Computed values

At the r2SCAN level, SrCaTe2 in R3m shows a lowest q = 0 optical phonon frequency ν_opt (minus sign if imaginary) of 77.30 cm^-1, a lattice thermal conductivity at 300 K, averaged over x, y and z of 3.460 W/mK, a lattice thermal conductivity perpendicular to the c axis at 300 K of 3.457 W/mK, a c-axis component of the lattice thermal conductivity tensor at 300 K of 3.468 W/mK and a mean κ_lat of the monoisotopic crystal at T = 300 K of 3.536 W/mK.
At the PBEsol level, hexagonal cadmium sulphide (applied [0001]–[1-100] shear of +2.25%) shows a lowest q = 0 optical phonon frequency ν_opt (minus sign if imaginary) of 43.11 cm^-1, a lattice thermal conductivity at 300 K, averaged over x, y and z of 12.79 W/mK, a lattice thermal conductivity perpendicular to the c axis at 300 K of 12.64 W/mK, a c-axis component of the lattice thermal conductivity tensor at 300 K of 13.07 W/mK and a mean κ_lat of the monoisotopic crystal at T = 300 K of 13.41 W/mK. In experiments on unstrained CdS (P63mc), the thermal conductivity is 0.16 W/(cm K) (283 K). In experiments on unstrained CdS (greenockite, P63mc), the thermal conductivity is 14 W/(m K) (in the basal plane) and the thermal conductivity is 16 W/(m K) (along c).
According to r2SCAN, SnGeSi6 in Pmm2 (at 3 gigapascals) has a lowest q = 0 optical phonon frequency ν_opt (minus sign if imaginary) of 74.52 cm^-1.
According to HSE06, BaIn2O2 in I41/amd (lattice parameters set to BaAu2O2 values) has a lowest q = 0 optical phonon frequency ν_opt (minus sign if imaginary) of -344.3 cm^-1.
At the LDA level, Heusler FeCo2Ge in Fm-3m shows a lowest q = 0 optical phonon frequency ν_opt (minus sign if imaginary) of 186.1 cm^-1.
According to rev-vdW-DF2, LiO2Cl in Cmcm (at 1 gigapascals) (remark: doubtful: the differences between the cells may be largely numerical noise or rounding) has a lowest q = 0 optical phonon frequency ν_opt (minus sign if imaginary) of 43.97 cm^-1.
According to r2SCAN, Ti3Ir2Pt in P4/mmm (-1.2% biaxial strain in the (001) plane) has a lowest q = 0 optical phonon frequency ν_opt (minus sign if imaginary) of 65.25 cm^-1.
According to PET-OMat-S (machine-learned potential), ZrHfNbN3 in P3m1 has a lowest q = 0 optical phonon frequency ν_opt (minus sign if imaginary) of 113.9 cm^-1.
According to MACE-MPA-0 (machine-learned potential), Mg4LaAg in P4/mmm has a lowest q = 0 optical phonon frequency ν_opt (minus sign if imaginary) of 56.83 cm^-1.
At the PBEsol level, Sn2GeSiO8 in Cmmm shows a lowest q = 0 optical phonon frequency ν_opt (minus sign if imaginary) of 119.7 cm^-1, a relative permittivity ε_r (electronic contribution, averaged over directions) of 4.413, a lattice thermal conductivity at 300 K, averaged over x, y and z of 25.08 W/mK, a mean κ_lat of the monoisotopic crystal at T = 300 K of 25.92 W/mK and a long-wavelength refractive index n_∞ averaged over polarisation directions of 2.101.
At the SOGGA11 level, MgBeSn2As4 in I-4 shows a lowest q = 0 optical phonon frequency ν_opt (minus sign if imaginary) of 45.19 cm^-1.
At the PET-OMAD-S (machine-learned potential) level, luzonite Cu3AsS4 shows a lowest q = 0 optical phonon frequency ν_opt (minus sign if imaginary) of 72.82 cm^-1, a lattice thermal conductivity at 300 K, averaged over x, y and z of 6.164 W/mK, a lattice thermal conductivity perpendicular to the c axis at 300 K of 6.415 W/mK, a c-axis component of the lattice thermal conductivity tensor at 300 K of 5.662 W/mK and a mean κ_lat of the monoisotopic crystal at T = 300 K of 6.212 W/mK. Experiment gives Cu3AsS4 (Pmn21) a thermal conductivity of 3.02 W/(m K) (300 K). Experiment gives Cu3AsS4 (enargite, Pmn21) a thermal conductivity of 3.02 W/(m K). Experiment gives Cu3AsS4 (phase not stated) a thermal conductivity of 3.02 W/(m K) (300 K).
According to HSE06, Cd5S3Se2 in I-4m2 (-1% uniaxial strain along [001]) has a lowest q = 0 optical phonon frequency ν_opt (minus sign if imaginary) of 39.04 cm^-1.
According to PBEsol, BSb (boron antimonide) in P42/mnm has a lowest q = 0 optical phonon frequency ν_opt (minus sign if imaginary) of 27.50 cm^-1.
At the r2SCAN level, ZnSnSb2 (zinc tin antimonide) in I-42d (+3.6% (001) biaxial strain, out-of-plane dimension fixed) shows a lowest q = 0 optical phonon frequency ν_opt (minus sign if imaginary) of 54.05 cm^-1.
According to HISS, TiNb2Sn in P42/mmc has a lowest q = 0 optical phonon frequency ν_opt (minus sign if imaginary) of 81.90 cm^-1.
According to PET-OMat-S (machine-learned potential), In4N3As in P3m1 (under uniaxial strain of -3.6% in the [0001] direction) has a lowest q = 0 optical phonon frequency ν_opt (minus sign if imaginary) of 36.74 cm^-1.
At the r²SCAN+D3(BJ) level, ZnN6 in P21/c (+1.5% (100) biaxial strain, out-of-plane dimension fixed) shows a lowest q = 0 optical phonon frequency ν_opt (minus sign if imaginary) of 28.96 cm^-1.
According to PET-OMat-S (machine-learned potential), AuGeAs2 in C2/m (-0.75% (010) biaxial strain) has a lowest q = 0 optical phonon frequency ν_opt (minus sign if imaginary) of 48.05 cm^-1.
According to PBEsol, MgHfAu2 in Fm-3m has a lowest q = 0 optical phonon frequency ν_opt (minus sign if imaginary) of 71.05 cm^-1.
At the SevenNet-l3i5 (machine-learned potential) level, CaRu2GeAs in I4mm shows a lowest q = 0 optical phonon frequency ν_opt (minus sign if imaginary) of 101.7 cm^-1.
At the r2SCAN level, ZrVMo in P3m1 shows a lowest q = 0 optical phonon frequency ν_opt (minus sign if imaginary) of 164.3 cm^-1, a phonon-limited in-plane resistivity ρ_ab at 300 K of 42.89 μΩ cm, a c-axis resistivity due to electron-phonon scattering at 300 K of 23.54 μΩ cm, an EPC constant λ of 0.766 and an electron MFP at 300 K of 2.826 nm.
At the PBEsol level, Ga5N2As3 in Imm2 shows a lowest q = 0 optical phonon frequency ν_opt (minus sign if imaginary) of 58.85 cm^-1.
According to r²SCAN+D3(BJ), Hf2SnS2Se4 in P3m1 (-2% uniaxial strain along [11-20]) has a lowest q = 0 optical phonon frequency ν_opt (minus sign if imaginary) of 17.24 cm^-1.